Computed values

Compound	Symmetry	Case	Method	Remark	Result	experiment
monoclinic C7H5CdN3S2	P21/c	-	r2SCAN+rVV10	-	shear modulus of elasticity 6.7 GPa; elastic modulus 17.6 GPa; Poisson's ratio ν 0.31; calculated density 2.18 g/cm³; B 14.4 GPa; universal anisotropy 1.3	-
anti-Th3P4-type La4Bi3	-	(211) face	r²SCAN	on the first side of (211), with the saddle 0.14 eV below the gas	H2 dissociation barrier starting from the gas-phase molecule at the r2SCAN level 0 eV	-
filled skutterudite CaFe4Sb12	-	-	r²SCAN	-	compression modulus 73 GPa	bulk modulus = 87 GPa (filled skutterudite, 300 K, high-pressure synchrotron powder XRD)
cubic LaPt2(110) on a cubic Tl2PtCl6(110) substrate	-	-	r2SCAN+rVV10	-	d_min (film–substrate) 2.71 angstrom; dipole potential step across the interface -2.93 eV	-
orthorhombic LaMg2MnN4	Pmn21	-	r²SCAN	-	mean on-site interatomic force constant (IFC) for La 169 N/m; mean on-site interatomic force constant (IFC) for Mg 160 N/m; mean on-site interatomic force constant (IFC) for Mn 479 N/m; mean on-site interatomic force constant (IFC) for N 217 N/m	-
LaYO3	Ibca	-	r²SCAN	-	elastic stiffness C44 61.0 GPa; elastic stiffness C55 62.2 GPa; elastic stiffness C66 57.0 GPa	-
triclinic Cr2TcAsO6	P1	-	r2SCAN+U shifted to the HSE06 gap	-	long-wavelength refractive index 2.53; optical permittivity ε_opt 6.38; refractive index at 589 nm 3.01; Δn (long-wavelength limit) 0.200; birefringence (λ = 589 nm) 0.529; photon energy hν at the 1 per micron onset of direct absorption 2.04 eV	-
Sr2PdPtSn4	Amm2	-	r²SCAN	-	shear modulus of elasticity 23.5 GPa; elastic modulus 62.2 GPa; Poisson's ratio ν 0.32; calculated density 7.79 g/cm³; B 54.1 GPa; universal anisotropy 1.4	-
rhombohedral CsSe3Cl	R3m	-	AM05	-	computed band-gap energy 0.98 eV	-
orthorhombic W2CoCu	Pmm2	-	GGA-PBEsol	-	lowest optical-branch frequency at the BZ center (negative for an imaginary mode) 52.12 cm-1	-
hexagonal CaY2Si6	P6/mmm	-	r²SCAN	-	ρλ product along the least favorable axis 18.5 ×10⁻¹⁶ Ω m²	-
monoclinic LiBaPrO3	P21/m	-	r²SCAN	-	hole effective mass at 4° from the normal to the bc plane 0.88 m_e; hole mass 4° off the c-axis 5.4 m_e; effective hole mass parallel to b 5.8 m_e	-
tetragonal CaCuAs	I41md	-	PET-MAD-S 1.6 (machine-learned potential)	-	E_f -0.90 eV/atom	-
monoclinic PuTiO5	C2/m	-	r²SCAN	-	E_hull 94 meV atom⁻¹; atomisation energy per atom 6.03 eV/atom; calculated density 6.86 g/cm³; E_form (SOC) -2.927 eV/atom	-
trigonal InAl5As3Bi3	P3m1	-	PET-OMAD-S (machine-learned potential)	-	modulus of rigidity (Hill average) 24.37 GPa; E_VRH 62.83 GPa; C11 84.04 GPa; C12 32.61 GPa; C13 29.33 GPa; C33 96.70 GPa	-
BaGeSiS4	P21/m	Al on Si's site, in the growth that favours it most	r2SCAN+rVV10 with HSE06 band edges	-	energy of defect formation with the Fermi level at the gap centre 0.49 eV	-
tetragonal LaPtIn5	P4/mmm	-	r²SCAN	-	ρλ product along the least favorable axis 19.8 ×10⁻¹⁶ Ω m²	-
rhombohedral CrBr3	R-3	-	r2SCAN0	-	total magnetic moment per atom 0.75 Bohr magnetons per atom	saturation moment per atom = 0.75 μB (layered rhombohedral, magnetization)
Ca3CuAu	C2/m	-	r²SCAN	-	avg. Bader charge (Ca) 1.17 e; avg. Bader charge (Cu) -1.45 e; avg. Bader charge (Au) -2.06 e	-
tetragonal ScMg2Rh	I4/mmm	(001) face, outermost layer Mg, subsurface Sc	r²SCAN	-	work function φ 3.09 eV	-
orthorhombic Ru6Ga5Ge	Cmmm	-	r²SCAN	-	ε2^inter(3 eV) 12; ε2^inter(5 eV) 5.8	-
hexagonal ScTiNi4Ga2	P-6m2	-	r²SCAN	-	number of electrons in occupied 4s states per Ga atom 1.3; Ga 4s-band center vs. EF (occupied states) -7.18 eV; number of electrons in occupied 4p states per Ga atom 2.7; Ga 4p-band center vs. EF (occupied states) -3.22 eV	-
tetragonal Ta5W	P4/mmm	-	r²SCAN	-	intensity reflection coefficient at 450 nm 46 %; intensity reflection coefficient at 550 nm 44 %; intensity reflection coefficient at 633 nm 47 %; intensity reflection coefficient at 650 nm 48 %	-
cubic ordered Hf0.5Zr0.5Fe2	F-43m	-	r2SCAN + spin-orbit coupling	-	spin-only magnetisation 0.96 T	-